Mn₄P₃ (space group C2/m, monoclinic), at 9 GPa; DFT-PBEsol (remark: doubtful: the cells may be in different spin or electronic states, so their differences needn't come from the stated change); net moment: 0.40 μB per atom
DyBiSe₃ (space group Pnma, orthorhombic); r2SCAN+rVV10 (remark: 4f moments left out); net moment: 0.00 μB per atom
Cs₂AgF₄ (space group Cmce, orthorhombic); LAK; net moment: 0.14 μB per atom [lab value: saturation moment per atom = 0.1286 μB (saturation magnetization)]
AuCu3-type ThSn₃; r2SCAN+rVV10; net moment: 0.00 μB per atom
NbVFe₄ (space group F4̄3m, cubic); DFT-r2SCAN; net moment: 0.90 μB per atom
AlO2H (space group P63/mmc); DFT-r2SCAN; net moment: 0.00 μB per atom
YNi₅Al (space group Pnma, orthorhombic); DFT-r2SCAN; net moment: 0.00 μB per atom
Mg₃MoN₄ (space group C2, monoclinic); DFT-r2SCAN; net moment: 0.00 μB per atom
Cs₃Na₂CuF₉ (space group P3̄m1, trigonal); DFT-r2SCAN; net moment: 0.17 μB per atom
Heusler Pd2MnSb (space group Fm-3m); DFT-r2SCAN; net moment: 1.12 μB per atom [lab value: saturation moment per atom = 1.1 μB (powder)]
Zr₆AgIn (space group Pm3̄, cubic); DFT-r2SCAN; net moment: 0.00 μB per atom
MnTiO3 (space group P-1); r2SCAN+U; net moment: 0.00 μB per atom
CoB (cobalt monoboride) (space group P6₃/mmc, hexagonal), on the lattice of IrB; DFT-PBEsol (remark: doubtful); net moment: 0.00 μB per atom
CsSc(SeO3)2 (space group Pnma); r2SCAN+rVV10; net moment: 0.00 μB per atom
Mo3Fe8Ir (space group P3m1); DFT-r2SCAN; net moment: 1.69 μB per atom
Y₂FeS₄ (space group R3̄m, rhombohedral); r2SCAN+rVV10 (remark: the magnetic order is undecided); net moment: 0.57 μB per atom
Rb2U3SnS8 (space group R3m); r2SCAN+rVV10; net moment: 0.43 μB per atom
Cs₂Ni(SO₄)₂·6H₂O (space group P2₁/c, monoclinic); r2SCAN+U; net moment: 0.06 μB per atom
YCo₃Ga₂ (space group P6̄2m, hexagonal); DFT-r2SCAN; net moment: 0.00 μB per atom
Ba₂CuInS₄ (space group C2, monoclinic); DFT-r2SCAN; net moment: 0.00 μB per atom
Na₃Ga(HPO₄)(PO₄)(OH) (space group C2/m, monoclinic); DFT-r2SCAN; net moment: 0.00 μB per atom
Mn₂GaC (space group P6₃/mmc, hexagonal), on the lattice of Mo2GaC; MS1; net moment: 1.35 μB per atom
BaRuB (space group P4/nmm, tetragonal); vdW-DF3-opt2; net moment: 0.16 μB per atom
Mn₅AgGe₄ (space group P4/nmm, tetragonal); DFT-r2SCAN (remark: the magnetic order is undecided); net moment: 0.00 μB per atom
Na3Ce2VSe6 (space group C2/m); r2SCAN+rVV10; net moment: 0.33 μB per atom
Sr3CaV12O32 (space group C2/m); r2SCAN+U (remark: the magnetic order is undecided); net moment: 0.08 μB per atom
RbPdScCl₆ (space group P312, trigonal); r2SCAN+rVV10; net moment: 0.22 μB per atom
Tl₂BaNbBr₈ (space group P2/m, monoclinic); r2SCAN+rVV10; net moment: 0.00 μB per atom
Sr7CdTi6Ir2O24 (space group P2); DFT-HSE06; net moment: 0.00 μB per atom
Sc5NiIn4 (space group P4/mmm); DFT-r2SCAN; net moment: 0.05 μB per atom
AgReO₃ (space group F4̄3m, cubic); DFT-r2SCAN; net moment: 0.30 μB per atom
Pd₂AuAl (space group P4/nmm, tetragonal); DFT-r2SCAN; net moment: 0.00 μB per atom